{"compound": "ZrAl", "space_group": "P4/mmm", "method": "linear response in PBEsol", "electron-phonon coupling λ": 0.52}
{"compound": "Au5Cd", "space_group": "#155", "method": "linear response in PBEsol", "electron-phonon coupling λ": 0.24}
{"compound": "half-Heusler MgCuSn", "method": "linear response in PBEsol", "electron-phonon coupling λ": 0.26}
{"compound": "L21 ScNi2In", "method": "linear response in PBEsol", "electron-phonon coupling λ": 0.32}
{"compound": "pyrite-type CuTe2", "method": "linear response in PBEsol", "electron-phonon coupling λ": 0.54, "experiment": "electron–phonon coupling constant = 0.5 (by McMillan's formula, from Tc and the Debye temperature)"}
{"compound": "CaAc3P2Te2", "space_group": "R-3m", "method": "linear response in PBEsol", "electron-phonon coupling λ": 0.14}
{"compound": "ThRh2Ge2", "space_group": "#139", "method": "linear response in PBEsol", "electron-phonon coupling λ": 0.39}
{"compound": "Ti2CN", "space_group": "#141", "method": "linear response in PBEsol", "electron-phonon coupling λ": 0.39}
{"compound": "ScBeSiAs", "space_group": "P4/nmm", "method": "linear response in PBEsol", "electron-phonon coupling λ": 0.18}
{"compound": "TiZnAl2", "space_group": "#123", "method": "linear response in r2SCAN", "electron-phonon coupling λ": 0.15}
{"compound": "HfBi2", "space_group": "#140", "method": "linear response in PBEsol", "electron-phonon coupling λ": 0.24}
{"compound": "RaIn2Ga2", "space_group": "#139", "method": "linear response in PBEsol", "electron-phonon coupling λ": 0.27}
{"compound": "Mo3Re", "space_group": "#225", "method": "linear response in PBEsol", "electron-phonon coupling λ": 1.00, "experiment": "Re0.25Mo0.75 (alloy, Im-3m): electron–phonon coupling constant = 0.69 (by McMillan's formula, McMillan formula)"}
{"compound": "TaC", "space_group": "#194", "method": "linear response in PBEsol", "electron-phonon coupling λ": 0.29, "experiment": "TaC (rock salt, Fm-3m): electron–phonon coupling constant = 0.65 (powder, by McMillan's formula, specific heat and Tc with McMillan formula)"}
{"compound": "Pt2HfAl", "space_group": "#194", "method": "linear response in PBEsol", "electron-phonon coupling λ": 0.35}
{"compound": "Y3CdO", "space_group": "#221", "method": "linear response in PBEsol", "electron-phonon coupling λ": 0.23}
{"compound": "Ta2Nb", "space_group": "#164", "method": "linear response in PBEsol", "electron-phonon coupling λ": 0.92}
{"compound": "CaYPd2", "space_group": "Fm-3m", "method": "linear response in PBEsol", "electron-phonon coupling λ": 0.23}
{"compound": "NaAuSi", "space_group": "#44", "method": "linear response in PBEsol", "electron-phonon coupling λ": 0.31}
{"compound": "ScHfSb", "space_group": "#129", "method": "linear response in PBEsol", "electron-phonon coupling λ": 0.40}
{"compound": "ThB6", "space_group": "#221", "method": "linear response in PBEsol", "electron-phonon coupling λ": 0.31}
{"compound": "CaPd3", "space_group": "#221", "method": "linear response in PBEsol", "electron-phonon coupling λ": 0.23}
{"compound": "Sc2MoC2N", "space_group": "#164", "method": "linear response in PBEsol", "electron-phonon coupling λ": 1.17}
{"compound": "LiTc3Pt2", "space_group": "#187", "method": "linear response in PBEsol", "electron-phonon coupling λ": 0.75}